First-principles data

| formula | space group | system | method | remark | result | experiment |
|---|---|---|---|---|---|---|
| InN2Sc | R-3m, #166 | - | GW (G0W0 from PBE) | - | computed band gap E_g 2.65 eV | - |
| CoCs3CuO5 | P1, #1 | - | r²SCAN | - | D_calc 4.46 g/cm³; energy relative to competing phases 36 meV atom⁻¹; cohesive energy per atom 3.79 eV per atom | - |
| BiI3O9 | R-3, #148 | - | r2SCAN+rVV10 | - | D_calc 5.88 g/cm³; energy relative to competing phases 30 meV atom⁻¹; cohesive energy per atom 3.06 eV per atom | - |
| Ba2OTe | I4/mcm, #140 | - | r2SCAN+rVV10 | - | net spin moment 0.00 μB/atom | - |
| (11-20) AlN2W surface | P3m1, #156 | slab thickness = 6.0 Å | GGA-PBE | - | surface ionisation energy 3.83 eV | - |
| Bi8Te9 | R-3m | - | GGA-PBE | - | mean atomic volume 36.4 A^3/atom | volume = 34.02 Å³/atom (diffraction) |
| RbZn4Sb4 | Cmmm | - | r2SCAN+rVV10 | - | mean atomic volume 30.3 A^3/atom | - |
| InAlNSb | R3m | on the lattice of InGaNSb | PBE+D3(BJ) | doubtful | mean Fermi velocity ⟨v_F⟩ 4.252 10⁵ m/s | - |